{"compound": "gamma′-tetrairon nitride", "space_group": "Pm-3m, cubic", "method": "vdW-DF2", "spin moment at the Fe site [μ_B]": 2.96, "measured": "ordered moment = 2.98 μB (for Fe, at the cube corner, the larger of two, by neutron diffraction)"}
{"compound": "CaFe4Sb12 skutterudite", "method": "vdW-DF3-opt2", "spin moment at the Fe site [μ_B]": 0.56}
{"compound": "B20 FeGe", "space_group": "P213", "method": "LAK", "spin moment at the Fe site [μ_B]": 2.82, "measured": "ordered moment = 1 μB (cubic B20, for Fe, quoted from earlier work)"}